Calculated properties

CdGa<sub>3</sub>SnP<sub>5</sub> (P1, #1), temperature: 300; Boltzmann equation in r2SCAN+rVV10; mean lattice thermal conductivity in r2SCAN with dispersion forces at 300 K 23.8 W/(m K); lattice thermal conductivity in its worst direction at 300 K by the Boltzmann equation in r2SCAN 22.80 W/(m K); ratio of the best direction's lattice thermal conductivity to the worst's at 300 K by the Boltzmann equation in r2SCAN 1.07; mean width of the phonons, as a share of their frequency, at 300 K by the Boltzmann equation in r2SCAN 0.39 %; share of the lattice thermal conductivity that is tunnelling between modes at 300 K by the Boltzmann equation in r2SCAN 0.23 %
PoGa<sub>2</sub>S<sub>4</sub> (I4/m, #87), +1.2% biaxial strain in the (001) plane; HSE; calculated band gap 2.55 eV
NaAl<sub>5</sub>Ti<sub>2</sub>O<sub>12</sub> (Pbam, #55); HSE; calculated least direct gap 4.50 eV; calculated band gap with spin-orbit coupling 4.50 eV
BaAg2SiSeS3 (P1); HSE06 + SOC; undoped carriers of each sign (900 K) 3.1e+14 per cm³
Na3CoO3 (P-1); HSE; calculated least direct gap 3.49 eV
Y<sub>2</sub>Co<sub>3</sub>Si (R-3m, #166); r2SCAN + SOC; orbital moments (spins along c, Co) 0.061 μB; orbital moments (spins along a, Co) 0.067 μB
NiMn<sub>2</sub>(PO<sub>4</sub>)<sub>3</sub> (C2, #5); HSE; calculated least direct gap 2.30 eV
C<sub>5</sub>H<sub>13</sub>ClN<sub>2</sub>O<sub>2</sub>S (P2<sub>1</sub>/m, #11); r2SCAN+rVV10; electron density of states mass 1.1 m_e; effective density of conduction states at 300 K 3e+19 per cm³; distance to the next conduction band 0.47 eV; hole mass 4.2 m_e; hole density of states mass 9.1 m_e; effective density of valence states at 300 K 6.9e+20 per cm³
Co<sub>4</sub>P<sub>4</sub>Se<sub>3</sub>S (R3, #146); GGA-PBEsol; volume 13.8 Å³/atom
rock-salt GeSe (Fm-3m, #225); GW (G0W0@HSE06); calculated band gap 0.16 eV; vs measured: GeSe (Pnma): band gap 1.0 eV (single crystal, optical absorption)
Ca<sub>2</sub>In<sub>2</sub>Bi<sub>3</sub>(100) slab (C2/m, #12), 8.1 Å film; HSE03; density of states within about 0.2 eV of the Fermi level 0.632 states/eV per atom
α-BaAl<sub>2</sub>Ge<sub>2</sub>; r²SCAN; mean Bader charge (Ba) 1.28 e; mean Bader charge (Al) 1.61 e; mean Bader charge (Ge) -2.25 e
CaTe<sub>3</sub>O<sub>8</sub> (C2/c, #15); r²SCAN; density 5.65 g/cm³; energy above competing phases -29 meV/atom; cohesive energy 4.17 eV/atom; vs measured: density 5.699 g/cm³ (carlfriesite, calculated from cell, X-ray)
TiRhCuGa (F-43m); r²SCAN; interband ε2 (0.5 eV) 25; interband ε2 (0.75 eV) 7.1; interband ε2 (1 eV) 8.4; interband ε2 (1.25 eV) 35; interband ε2 (1.5 eV) 21; interband ε2 (2 eV) 22
AgAuSnO<sub>2</sub> (C2/c, #15); DFT-LDA (remark: doubtful: it includes the strain energy of another functional's geometry); formation energy -0.68 eV/atom
Cu<sub>2</sub>Au<sub>2</sub>SnPbO<sub>4</sub> (C2, #5); GGA-PBEsol; elastic Debye temperature 180.4 K